Calculated properties

crystal, space group, system, functional, result, experimental value
LuLiK2As2, #72, -, HSE06 hybrid DFT, theoretical Eg^dir 2.01 eV; bandgap calculated with spin–orbit coupling (SOC) 1.98 eV, -
Zn4SnS6, C222, -, r2SCAN meta-GGA, theoretical Eg^dir 2.03 eV, -
RhPt2MgO6, #65, -, HSE06 hybrid DFT, theoretical Eg^dir 1.19 eV, -
BaSb2O6 (barium metaantimonate), #162, -, HSE06 hybrid DFT, theoretical Eg^dir 4.94 eV; bandgap calculated with spin–orbit coupling (SOC) 4.83 eV; theoretical smallest direct gap including spin–orbit coupling (SOC) 4.91 eV, -
Tl3CO3F, #176, -, r2SCAN meta-GGA, theoretical Eg^dir 3.28 eV; bandgap calculated with spin–orbit coupling (SOC) 2.80 eV, -
LiRb2GeBr5, #36, -, HSE06 hybrid DFT, theoretical Eg^dir 3.53 eV; bandgap calculated with spin–orbit coupling (SOC) 3.21 eV, -
CsPuP2S7, P21/c, -, HSE06 hybrid DFT, theoretical Eg^dir 3.19 eV, -
Rb2GeI2Cl2, #139, -, HSE06 hybrid DFT, theoretical Eg^dir 2.08 eV; bandgap calculated with spin–orbit coupling (SOC) 2.01 eV; theoretical smallest direct gap including spin–orbit coupling (SOC) 2.01 eV, -
Bi2MnTe4 (manganese bismuth telluride), #12, -, HSE06 hybrid DFT, theoretical Eg^dir 1.38 eV, "Bi2MnTe4 (R-3m): band gap 0.17 eV (single crystal, 30 K, infrared interband onset)"
PtRb2Br2F4, #139, -, HSE06 hybrid DFT, theoretical Eg^dir 2.75 eV; bandgap calculated with spin–orbit coupling (SOC) 2.57 eV; theoretical smallest direct gap including spin–orbit coupling (SOC) 2.57 eV, -
Cs2CoF4, I4/mmm, -, HSE06 hybrid DFT, theoretical Eg^dir 5.09 eV, -
Ni3(P2O7)2, P1, -, r2SCAN+U, theoretical Eg^dir 0.19 eV, -
In4HgAs4Se, #160, -, HSE06 hybrid DFT, theoretical Eg^dir 0.30 eV; bandgap calculated with spin–orbit coupling (SOC) 0.17 eV; theoretical smallest direct gap including spin–orbit coupling (SOC) 0.17 eV, -
SnZrSe4, #10, -, HSE06 hybrid DFT, theoretical Eg^dir 0.93 eV; bandgap calculated with spin–orbit coupling (SOC) 0.10 eV, -
monoclinic germanium monophosphide, -, after r2SCAN+rVV10 structural relaxation, HSE06 with spin-orbit coupling, theoretical Eg^dir 1.34 eV, band gap 0.9 eV
Zn3HgS4, #31, -, HSE06 hybrid DFT, theoretical Eg^dir 2.41 eV, -